| composition | cell volume, lab-measured |
|---|---|
| CaFe2As2 (tetragonal ThCr2Si2-type, I4/mmm, Z = 2, single crystal, quoted from earlier experiment) | 178.5 Å³, or 17.85 Å³ per atom |
| LuMn6Ge6 (P6/mmm, 13 atoms per cell, 300 K, neutron powder diffraction) | 191.7 Å³, or 14.75 Å³ per atom |
| KZnAs (P63/mmc, 6 atoms per cell, diffraction) | 158.6 Å³, or 26.43 Å³ per atom |
| SnTe (Fm-3m, Z = 4, room-temperature powder XRD) | 252.4 Å³, or 31.56 Å³ per atom |
| AlSb (zincblende, F-43m, Z = 4, 298 K) | 231.5 Å³, or 28.93 Å³ per atom |
| ScNbN2 (ScMN2-type (inverse MAX phase), P63/mmc, 8 atoms per cell, powder X-ray diffraction) | 85.9 Å³, or 10.74 Å³ per atom |
| BaB6 (cubic, Pm-3m, Z = 1) | 77.42 Å³, or 11.06 Å³ per atom |
| Lu5GaS9 (P-1, Z = 2, 293 K, diffraction) | 714.1 Å³, or 23.80 Å³ per atom |
| KF (Fm-3m, Z = 4, experimental value quoted from Bührer) | 153.1 Å³, or 19.14 Å³ per atom |
| AgPO3 (P21/c, Z = 8, 293 K, diffraction) | 529.5 Å³, or 13.24 Å³ per atom |
| Si3N4 (γ, spinel, Fd-3m, Z = 8) | 463.3 Å³, or 8.27 Å³ per atom |
| PdF2 (rutile, P42/mnm, 6 atoms per cell) | 81.87 Å³, or 13.64 Å³ per atom |
| BaSnGe3O9 (P-6c2, Z = 2, diffraction) | 421.2 Å³, or 15.04 Å³ per atom |
| MnH6C2O7 (Pcca, 64 atoms per cell, 292 K, diffraction) | 679.6 Å³, or 10.62 Å³ per atom |
| Te2Rh3 (Cmcm, Z = 4, diffraction) | 354 Å³, or 17.70 Å³ per atom |
| ZnH10C4O6 (C2/c, Z = 4, 110 K, diffraction) | 806.7 Å³, or 9.60 Å³ per atom |
| B4C (R-3m, hexagonal axes, Z = 9) | 328.6 Å³, or 7.30 Å³ per atom |
| Ni3Al (L1_2, Pm-3m, 4 atoms per cell) | 45.16 Å³, or 11.29 Å³ per atom |
| MnFe2O4 (spinel, Fd-3m, 56 atoms per cell, bulk) | 614.1 Å³, or 10.97 Å³ per atom |
| FeS (mackinawite, P4/nmm, 4 atoms per cell, Fe-rich Fe1+xS, x = 0.01-0.08) | 68 Å³, or 17.00 Å³ per atom |
| HoMg (CsCl type, Pm-3m, 2 atoms per cell) | 53.2 Å³, or 26.60 Å³ per atom |
| K2P2O5F2 (C2/c, Z = 4, diffraction) | 688.3 Å³, or 15.64 Å³ per atom |
| LiZn (Fd-3m, Z = 8) | 239.4 Å³, or 14.96 Å³ per atom |
| Ba2Sm2Fe4O11 (Pmna, Z = 2, diffraction) | 480.5 Å³, or 12.64 Å³ per atom |
| C7H6ClN3O4S2 (P1, Z = 1, 130 K, diffraction) | 260.9 Å³, or 11.34 Å³ per atom |
| UOs2 (C15, Fd-3m, 24 atoms per cell) | 424.2 Å³, or 17.68 Å³ per atom |
| Co3Sn2S2 (rhombohedral, R-3m, hexagonal axes, Z = 3, 123 K) | 327 Å³, or 15.57 Å³ per atom |
| Mg (hcp, P63/mmc, 2 atoms per cell, 293 K) | 46.5 Å³, or 23.25 Å³ per atom |
| MnSbPd2 (Fm-3m, 16 atoms per cell, diffraction) | 265.1 Å³, or 16.57 Å³ per atom |
| Rh (Fm-3m, 4 atoms per cell) | 54.79 Å³, or 13.70 Å³ per atom |
| PHN2 (P212121, 16 atoms per cell, synchrotron and neutron powder diffraction) | 153 Å³, or 9.56 Å³ per atom |
| YbPO4 (I41/amd, 24 atoms per cell, diffraction) | 276.5 Å³, or 11.52 Å³ per atom |